Simulation summary

Q: What does DFT (r2SCAN) give for LaNi₃Rh₂ [Cmmm]?
A: The R(450 nm) is 60 %, the R(550 nm) is 66 %, the R(633 nm) is 68 % and the R(650 nm) is 68 %.

Task: estimate the DFT (r2SCAN) result for ordered Mg₃In₁.₅Al₀.₅ [P3̄m1].
Answer: volume per atom 22.5 Å³/atom

Task: estimate the DFT (r2SCAN) result for TiCoCuIn [F4̄3m].
Answer: unscreened Drude plasma frequency ħω_p 2.04 eV, energy of the lowest-lying plasmon 13.96 eV, solar absorptance of an opaque sample 48 %, daylight transmission at 10 nm thickness 30 % and average interband contribution to Im(ε) in the 800–2500 nm range 38

Task: estimate the DFT (r2SCAN) result for Ca₂SnS₃ [Immm].
Answer: electron effective mass m* 0.22 mₑ

Q: What does DFT-PBEsol give for BAl₄As₄Sb [I4̄m2]?
A: The lowest zone-center optical phonon frequency (negative if imaginary) is 52.54 cm-1.

Task: estimate the DFT (r2SCAN) result for ordered Ti₅Ta₀.₅Nb₀.₅ [C2/m] (+3.6% biaxial strain parallel to (001)).
Answer: maximum distance from Ta to its first-shell neighbors 2.996 Å and out-of-plane strain ε⊥ for the (001) orientation -5.719 %

Task: estimate the DFT (r2SCAN) result for Zn₂Ga₄Al [R3̄m].
Answer: E_f 0.13 eV/atom

Q: What does hybrid DFT (HSE06) give for the Ru(Ge) defect in a-Ge–O (33.3 at.% Ge and 66.7 at.% O) (remark: this method missed its lab check; a learned potential made the glass)?
A: The std. dev. over sites, vertical level vs. VBM, +2 → +1 is 0.28 eV, the std. dev. over sites, vertical level vs. VBM, +1 → 0 is 0.19 eV, the std. dev. over sites, vertical level vs. VBM, 0 → +1 is 0.58 eV, the std. dev. over sites, vertical level vs. VBM, -1 → 0 is 0.52 eV and the std. dev. over sites, vertical level vs. VBM, -2 → -1 is 0.77 eV.

Q: What does r2SCAN+rVV10 give for the (0001) surface of Bi2S3 [R-3m] (ending in S over Bi)?
A: The Δz of surface S (positive away from the slab center) is 0.00 Å.

Task: estimate the DFT (r2SCAN) result for MgGeP₂O₈ [C2/m].
Answer: lowest zone-center optical phonon frequency (negative if imaginary) 157.6 cm-1, mean electronic dielectric constant ε∞ 2.907 and static refractive index n(0) averaged over directions 1.705

Q: What does r2SCAN+rVV10 give for AgAlS₂ (101) (I4̄2d)/SrZrO₃ (110) (Pm3̄m), fit 2?
A: The separation work is 1.63 J m⁻², the minimum atom–atom distance between film and substrate is 1.74 Å and the interface dipole (ID) is 2.08 eV.

Task: estimate the DFT (r2SCAN) result for 2H-AgAlO₂ (-1.2% biaxial strain parallel to (112̄0)).
Answer: threshold energy for strong absorption (10 per micrometer) 3.351 eV, spectral reflectance at 589 nm 17.52 %, refractive index at a wavelength of 589 nm 2.440, extinction coefficient at 589 nm 0.000, refractive index at a wavelength of 193 nm 0.936 and extinction coefficient at 193 nm 1.296

Task: estimate the DFT (r2SCAN) result for V₂Mo₆Al [C2/m].
Answer: reflection dip wavelength λ_dip 420 nm and R_min at the reflectivity dip 58 %

Q: What does r2SCAN+rVV10 give for Bi₂MnHfS₆ [P2₁/c]?
A: The theoretical smallest direct band-gap energy Eg,dir is 1.54 eV.

Task: estimate the hybrid DFT (HSE06) result for Cs₄AuBrF₂ [I4/mmm].
Answer: theoretical E_gap 3.54 eV

Q: What does DFT (r2SCAN) give for V12GaGe3 [Pmmm]?
A: The vanadium 3d occupation number per atom is 4.0, the occupied V 3d band center relative to the Fermi level is -1.49 eV, the gallium 4s occupation number per atom is 1.2, the occupied Ga 4s band center relative to the Fermi level is -7.36 eV, the gallium 4p occupation number per atom is 2.8 and the occupied Ga 4p band center relative to the Fermi level is -2.80 eV.

Task: estimate the r2SCAN+rVV10 result for TmTl (110) (Pm3̄m)/Ba₄As₂O (001) (I4/mmm), fit 2.
Answer: minimum atom–atom distance between film and substrate 2.75 Å and interface dipole (ID) 1.80 eV

Q: What does PET-OMat-S (machine-learned potential) give for Ta5NbC2As2 [Amm2]?
A: The lowest zone-center optical phonon frequency (negative if imaginary) is 63.58 cm-1.

Task: estimate the DFT (r2SCAN) result for chalcopyrite CuBS₂ (-0.5% [110] uniaxial strain).
Answer: theoretical E_gap 1.97 eV
When CuBS2 (I-42d) is measured, the optical gap is 3.61 eV (at an unstated temperature, by diffuse reflectance, on a powder).

Q: What does Boltzmann equation in r2SCAN give for Sc₂Sn₃TeO₁₂ [Cmm2] (temperature: 300)?
A: The orientationally averaged κ_lat at 300 K from r2SCAN is 20.1 W m⁻¹ K⁻¹, the minimum over directions of the lattice thermal conductivity κl at 300 K from r2SCAN Boltzmann transport is 18.01 W m⁻¹ K⁻¹, the κph anisotropy ratio (max/min, 300 K, r2SCAN-BTE) is 1.19, the mean phonon Γ/ω at 300 K (r2SCAN BTE) is 1.03 % and the fraction of the phonon thermal conductivity carried by interband tunneling at 300 K (r2SCAN BTE) is 1.88 %.

Q: What does DFT (r2SCAN) give for Ta₄Nb₅Rh [P4/mmm]?
A: The E_f is -0.10 eV/atom.

Task: estimate the GFN1-xTB (tight binding) result for ordered Ge₀.₇₅Si₀.₂₅ [P2₁/m] (under biaxial strain of +2% in the (001) plane, other dimensions fixed) (remark: without LO-TO splitting).
Answer: highest optical phonon frequency at Γ 383 cm-1

Q: What does DFT (r2SCAN) give for Sc₄Ni₂PdIn [R3̄m]?
A: The NN Sc–Pd separation is 2.71 Å, the NN Sc–Ni separation is 2.77 Å and the NN Sc–In separation is 2.91 Å.

Task: estimate the DFT (r2SCAN) result for V₅AlC₂ [Immm].
Answer: lowest antisite pair formation energy 1.73 eV

Task: estimate the DFT (r2SCAN) result for CoMnS₂ [I4̄2d].
Answer: volume per atom 19.4 Å³/atom

Task: estimate the r2SCAN+rVV10 result for CaAl₄O₇ (100) (C2/c)/LaAlO₃ (101̄1) (R3̄c).
Answer: separation work 1.99 J m⁻², minimum atom–atom distance between film and substrate 1.86 Å and interface dipole (ID) 0.55 eV

Q: What does r2SCANh give for KNbWO₆ [F4̄3m]?
A: The theoretical smallest direct band-gap energy Eg,dir is 2.18 eV, the theoretical band-gap energy (incl. SOC) is 2.06 eV, the mass density is 5.81 g/cm3 and the energy relative to competing phases is 65 meV atom⁻¹.

Q: What does r2SCAN+rVV10 give for BaZn₂Sb₂ [Pnma]?
A: The antimony 5p occupation number per atom is 4.7 and the occupied Sb 5p band centre relative to the VBM is -2.80 eV.

Q: What does r2SCAN shifted to the HSE06 gap give for LiSbSiO₅ [C2/c]?
A: The principal refractive index at 589 nm (56° from a) is 1.70, the n(589 nm) at 28° from c is 1.70 and the refractive index n along [010] at λ = 589 nm is 1.72.

Task: estimate the r2SCAN+rVV10 shifted to the HSE06 gap result for Rb₂Pu₂ZrS₆ [C2/m].
Answer: theoretical blueshift of the absorption onset from the bandgap 0.16 eV, direct absorption onset at α = 10 μm⁻¹ 2.84 eV, α_dir(589 nm) 0.00 per μm and maximum theoretical PV efficiency for a 0.5-micrometer-thick absorber (direct absorption only) 14.5 %

Q: What does DFT (r2SCAN) give for berthierite (FeSb₂S₄)?
A: The energy above hull (E_hull) is 37 meV atom⁻¹, the cohesion energy is 3.42 eV/atom, the mass density is 4.54 g/cm3 and the SOC-corrected formation energy is -0.336 eV/atom.
In experiments on FeSb2S4 (Pnma), the density is 4.64 g/cm³ (berthierite) and the formation enthalpy is -256.2 kJ/mol, or -0.3793 eV/atom (298.15 K, critical compilation of equilibrium and calorimetric data).

Q: What does PET-OMat-S (machine-learned potential) give for Co2AgCu [P4mm]?
A: The E_f is 0.19 eV/atom.